Computed values

dolomite (CaMg(CO3)2) | rVV10 | elastic stiffness c33 113 GPa | elastic stiffness c44 42.0 GPa | elastic stiffness c66 67.4 GPa; vs experiment: C33 = 115 GPa (Brillouin scattering), C44 = 39.8 GPa (dolomite, 298 K)
Ce1 Ni1 Si1 (I41md) | r²SCAN | elastic stiffness c33 168.8 GPa | elastic stiffness c44 28.18 GPa | isotropic Poisson ratio (VRH) 0.374 | longitudinal acoustic velocity (polycrystalline average) 4.762 km s⁻¹ | transverse sound velocity v_t of the polycrystalline aggregate 2.135 km s⁻¹ | Debye temperature derived from elastic moduli 270.2 K
Lu (P63/mmc) | PBE | elastic stiffness c33 94.0 GPa | elastic stiffness c44 30.7 GPa | elastic stiffness c66 31.4 GPa; vs experiment: C33 = 81.83 GPa (hcp, single crystal, 198 K), C44 = 26.79 GPa (hcp, single crystal, 300 K, adiabatic), C66 = 27.1 GPa (hcp, single crystal, 300.1 K)
L12 ZrRh3 | HSE06 | elastic stiffness c33 374 GPa | elastic stiffness c44 162 GPa | elastic stiffness c66 162 GPa
α-PbAlO(BO3) | PBEsol | elastic stiffness c33 143 GPa | elastic stiffness c44 86.0 GPa | elastic stiffness c66 56.9 GPa
Au5 Ge1 Pb1 (P4/mmm) | PBEsol | elastic stiffness c33 141.2 GPa | elastic stiffness c44 6.23 GPa | isotropic Poisson ratio (VRH) 0.465 | longitudinal acoustic velocity (polycrystalline average) 2.796 km s⁻¹ | Debye temperature derived from elastic moduli 90.49 K
Al2 Co2 Ge1 (P-3m1) | HSE06 | elastic stiffness c33 314.0 GPa | elastic stiffness c44 106.3 GPa | isotropic Poisson ratio (VRH) 0.255 | longitudinal acoustic velocity (polycrystalline average) 6.984 km s⁻¹ | transverse sound velocity v_t of the polycrystalline aggregate 4.005 km s⁻¹ | Debye temperature derived from elastic moduli 562.8 K
B1 PbTe | HSE06+D3 | elastic stiffness c33 142 GPa | elastic stiffness c44 15.9 GPa | elastic stiffness c66 15.9 GPa; vs experiment: C44 = 13.43 GPa (rock salt, 300 K)
B6 Ca1 (Pm-3m) | LAK | elastic stiffness c33 459 GPa | elastic stiffness c44 45.0 GPa | elastic stiffness c66 45.0 GPa
Ni3 Ta1 (P63/mmc) | PBEsol | elastic stiffness c33 424.5 GPa | elastic stiffness c44 74.54 GPa | isotropic Poisson ratio (VRH) 0.313 | longitudinal acoustic velocity (polycrystalline average) 5.572 km s⁻¹ | transverse sound velocity v_t of the polycrystalline aggregate 2.908 km s⁻¹ | Debye temperature derived from elastic moduli 424.5 K
Mg4IrNiIn2 (P-6m2), on the lattice of Mg4IrPtIn2 | HSE06 | elastic stiffness c33 110.7 GPa | elastic stiffness c44 22.15 GPa | isotropic Poisson ratio (VRH) 0.335 | longitudinal acoustic velocity (polycrystalline average) 4.155 km s⁻¹ | transverse sound velocity v_t of the polycrystalline aggregate 2.072 km s⁻¹ | Debye temperature derived from elastic moduli 257.4 K